orthorhombic Ba4Sb2SiSe11 (Cmc2_1) by r2SCAN+rVV10 -> average net Bader charge per Ba atom 1.49 e, average net Bader charge per Sb atom 0.95 e, average net Bader charge per Si atom 2.22 e, average net Bader charge per Se atom -0.91 e
rhombohedral ordered GeS0.2Se0.4Te0.4 (R3m) by MACE-MPA-0 (machine-learned potential) -> V/N 24 Å³ per atom
cubic Co25Al4 (I-43m) by r2SCAN -> shear modulus of elasticity 54 GPa
tetragonal MnFeCo2 (P4/mmm) by r2SCAN -> stiffness coefficient c11 383 GPa, stiffness coefficient c12 88.9 GPa, stiffness coefficient c13 143 GPa, stiffness coefficient c33 330 GPa, stiffness coefficient c44 154 GPa, stiffness coefficient c66 92.7 GPa
tetragonal LaCmO2Br2 (P4mm) by r2SCAN+rVV10 -> magnitude of the Cm spin magnetic moment with spin-orbit coupling 6.21 μ_B
triclinic RbSbBrF3 (P-1), (010) surface plane, outermost layer F, subsurface Rb by r2SCAN -> computed surface electronic gap 4.19 eV
cubic CaS (100) on rhombohedral CsICl2 (11-20) by r2SCAN+rVV10 with HSE06 band edges -> E_v(CaS) - E_v(CsICl2) 1.42 eV, E_c(CaS) - E_c(CsICl2) 1.61 eV
Mn5Al (Cmmm) by r2SCAN -> stiffness coefficient c11 194 GPa, stiffness coefficient c12 70.1 GPa, stiffness coefficient c13 -8.4 GPa, stiffness coefficient c22 114 GPa, stiffness coefficient c23 74.6 GPa, stiffness coefficient c33 196 GPa
monoclinic zirconium tetrabromide (P2/c) by r2SCAN+rVV10 shifted to the HSE06 gap -> n(0) 2.07, high-frequency relative permittivity 4.27, refractive index n (λ = 589 nm) 2.16, Δn(λ → ∞) 0.098, refractive-index anisotropy at 589 nm 0.122, Abbe value 15
hexagonal Zr5SiSb3 (P6_3/mcm) by r2SCAN -> unscreened plasma frequency 2.6 eV, rms Fermi velocity 0.35 ×10⁶ m/s, Allen–Dynes logarithmically averaged phonon energy 17 meV, α²F(ω)/ω-weighted RMS phonon energy 20 meV, λ⟨(ħω)²⟩ 140 meV², phonon energy at 50% of the integrated e-ph coupling strength λ 17 meV
triclinic C2H8Cl2N4O2Zn (P-1) by r2SCAN+rVV10 -> shortest N–H distance 1.01 Å, shortest C–O distance 1.27 Å, shortest Zn–O distance 1.94 Å, shortest Zn–Cl distance 2.22 Å
MgCr2Pd9 (I4/mmm) by PBEsol (remark: not the ground state) -> heat of formation -0.2 eV atom⁻¹
rhombohedral Rh3In3Sn (R-3m) by r2SCAN -> imaginary dielectric function ε_2 (interband only) at 0.5 eV 77, imaginary dielectric function ε_2 (interband only) at 0.75 eV 58, imaginary dielectric function ε_2 (interband only) at 1 eV 18, imaginary dielectric function ε_2 (interband only) at 1.25 eV 12, imaginary dielectric function ε_2 (interband only) at 1.5 eV 13, imaginary dielectric function ε_2 (interband only) at 2 eV 13
trigonal Na2ThF6 (P321) by r2SCAN -> conduction-band density-of-states effective mass 20 mₑ, conduction band effective density of states N_c at 300 K 2.2e+21 per cm³, energy of the next conduction band above the lowest one 0.23 eV, effective mass (holes) 4.2 mₑ, density of states effective mass of holes 12 mₑ, N_V (300 K) 1e+21 per cm³
monoclinic ordered Hg0.6Zn0.4S0.2Te0.8 (Cm) by PBEsol -> lowest ω_opt(Γ) (< 0 if imaginary) 19.30 1/cm
cubic CuInAl4O8 (F-43m), neutral Al vacancy (V(Al)), 28-atom supercell by r2SCAN+D4 -> cell spin magnetic moment 3 μ_B, largest local magnetic moment (spin contribution) 0.790 μ_B
monoclinic Na2Ba2B10O17(OH)2 (C2) by r2SCAN -> hole effective mass perpendicular to the bc plane 8.7 mₑ, effective hole mass parallel to b 25 mₑ
Sr2Sb2O7 (Imma) by GW (G0W0 from r2SCAN) -> computed VBM–CBM gap 4.0 eV [experiment: band gap = 3.86 eV (powder, UV-vis diffuse reflectance)]
tetragonal LaPd4Al8 (I4/mmm) by r2SCAN -> V_zz at the La nucleus 5.21 ×10²¹ V/m², η_Q(La) 0.00, magnitude of the La quadrupole coupling constant 26.0 MHz, highest nuclear quadrupole resonance frequency of lanthanum 5.56 MHz, V_zz at the Pd nucleus -5.65 ×10²¹ V/m², η_Q(Pd) 0.39
monoclinic CuNbO3 (C2/m), (001) in-plane biaxial strain of -2% by r2SCAN -> lowest ω_opt(Γ) (< 0 if imaginary) 39.70 1/cm
tetragonal Co4PdPt4 (I4/mmm) by r2SCAN -> V/N 13 Å³ per atom
monoclinic Sr2Co(BO3)2 (C2/m) by r2SCAN+U -> one-dimensional rms displacement of Sr atoms at 298 K 0.082 Å, one-dimensional rms displacement of Co atoms at 298 K 0.077 Å, one-dimensional rms displacement of B atoms at 298 K 0.074 Å, one-dimensional rms displacement of O atoms at 298 K 0.089 Å
rhombohedral CsNa2YCl6 (R3) by r2SCAN+rVV10 -> electron effective mass m* 9.40 mₑ
Cu6TaVSe8 (P-4m2) by r2SCAN -> shear modulus of elasticity 24.1 GPa, Young's modulus 59.8 GPa, Poisson coefficient 0.24, crystallographic density D_x 5.82 g/cc, inverse volume compressibility 38.9 GPa, A^U 0.22
tetragonal titanium(II) sulfide (I4_1md) by r2SCAN -> imaginary dielectric function ε_2 (interband only) at 0.5 eV 17, imaginary dielectric function ε_2 (interband only) at 0.75 eV 34, imaginary dielectric function ε_2 (interband only) at 1 eV 44, imaginary dielectric function ε_2 (interband only) at 1.25 eV 29, imaginary dielectric function ε_2 (interband only) at 1.5 eV 22, imaginary dielectric function ε_2 (interband only) at 2 eV 16
tetragonal Fr2NbSeI5 (I4mm), lattice fixed to that of Fr2NbSeBr5 by HSE06 -> computed VBM–CBM gap 1.2 eV
tetragonal scandium oxybromide (P4/nmm), (001) surface plane by r2SCAN+D4 -> E_surf 0.1 J/m^2
PbYBiZrO6 (P4bm), (100) surface by r2SCAN+rVV10 -> E_surf 1.0 J/m^2
orthorhombic Sr6Au5As (Immm) by r2SCAN -> Sr-4d N(E_F) per eV per Sr atom 0.57, Au-5d N(E_F) per eV per Au atom 0.033, As-4s N(E_F) per eV per As atom 0.018, As-4p N(E_F) per eV per As atom 0.20
tetragonal AgGaSiO4 (I-4), p-type conduction by HSE06 + SOC -> thermoelectric power (TEP) at 300 K with doping of 1e+18 per cubic centimetre 767 uV/K, thermoelectric power (TEP) at 300 K with doping of 1e+19 per cubic centimetre 569 uV/K, thermoelectric power (TEP) at 300 K with doping of 1e+20 per cubic centimetre 372 uV/K, thermoelectric power (TEP) at 300 K with doping of 1e+21 per cubic centimetre 187 uV/K
tetragonal NaCa2CeO4 (I4/mmm) by HSE06 -> largest magnitude of the magnetisation integrated over one Ce-centred atomic sphere 0.93 μ_B
Hf5WCu2 (Fmmm) by r2SCAN -> electronic DOS in a window of about ±0.4 eV centered on the Fermi energy 0.915 states/eV per atom